Calculated properties

| crystal | symmetry | system | experiment | theory | volume [Å³ per atom] |
|---|---|---|---|---|---|
| C2H9Cl2NNiO4 | P2_1, No. 4 | - | volume 9.82 Å³/atom (293 K, diffraction) | r2SCAN+U+rVV10 | 9.5 |
| V2Se2BrCl | Pm, No. 6 | - | - | r2SCAN+D3(BJ) | 22.2 |
| ZnTa3B8 | P6/mmm, No. 191 | - | - | r2SCAN+SOC | 9.2 |
| Y5Co5Al | Cmcm | - | - | r2SCAN | 20.0 |
| vanadium pentoxide (V2O5) | P2_1/m, No. 11 | - | V2O5 (Pmmn): volume 12.80 Å³/atom (292 K, diffraction) | r2SCAN+U | 14.9 |
| distorted infinite-layer CaFeO2 | - | - | CaFeO2 (P4/mmm): volume 12.69 Å³/atom (diffraction) | r2SCAN+U | 12.8 |
| Ag2CuSbSe4 | I-4, No. 82 | - | - | PET-MAD-S 1.6 (machine-learned potential) | 25.8 |
| HfGeSe | P4/nmm, No. 129 | - | volume 18.61 Å³/atom (diffraction) | PET-OMat-S (machine-learned potential) | 19.0 |
| Ca4As2Te | I-42d, No. 122 | - | - | r2SCAN+rVV10 | 26.6 |
| GeHgSeTe | P-6m2, No. 187 | - | - | r2SCAN+rVV10 | 34.2 |
| CuIn2AsSe2 | I-4m2, No. 119 | - | - | PBEsol0 | 25.1 |
| kesterite Cu2ZnGeS4 | I-4 | - | - | OFR2 | 18.3 |
| Mg2PdO4 | Cmmm, No. 65 | - | - | r2SCAN | 10.8 |
| TiCu2Ga5 | I4/mmm, No. 139 | (001) in-plane biaxial strain of +1% | - | PBEsol | 14.4 |
| Ti4SnON2 | P-6m2, No. 187 | - | - | r2SCAN | 12.0 |
| Na2Li4LaSb2As | R3m, No. 160 | - | - | r2SCAN+rVV10 | 21.1 |
| Ti5FeRh4 | P4/mmm, No. 123 | - | - | r2SCAN | 14.5 |
| FeBeSi | I4mm, No. 107 | - | - | r2SCAN | 9.5 |
| NiCuAl | Imma, No. 74 | - | - | rVV10 | 12.9 |
| LaCoP | I4_1md, No. 109 | (001) in-plane biaxial strain of +0.8% | - | PBEsol | 18.3 |
| NaAcCu2Sb2 | P-3m1, No. 164 | - | - | r2SCAN+rVV10 | 24.4 |
| ScZrCu2Sn2 | P3m1, No. 156 | - | - | r2SCAN | 18.9 |
| HfZrTi2Fe2Ru2 | P-4m2, No. 115 | - | - | PBEsol | 14.7 |
| TiPtAl | P6_3/mmc, No. 194 | - | - | EAM (force field) | 16.5 |
| Al2Ge2O7 | C2/c, No. 15 | - | volume 11.39 Å³/atom (diffraction) | r2SCAN | 11.5 |
| AgCuGa2S2Te2 | C2 | - | - | HSE06 | 24.5 |
| RuCo3 | P-6m2 | - | - | OFR2 | 11.2 |
| ThOsH6 | R-3m, No. 166 | (10-10) in-plane biaxial strain of +3% | - | PBEsol | 8.7 |
| Sr2CoPdO4 | I4/mmm, No. 139 | - | - | r2SCAN+U | 13.7 |
| CuAu2Zn6 | Immm, No. 71 | - | - | r2SCAN | 15.8 |
| Ag2Cd3Sn | C2/m, No. 12 | - | - | r2SCAN | 20.8 |
| TlBaUS4 | I4mm, No. 107 | - | - | r2SCAN+rVV10 | 29.9 |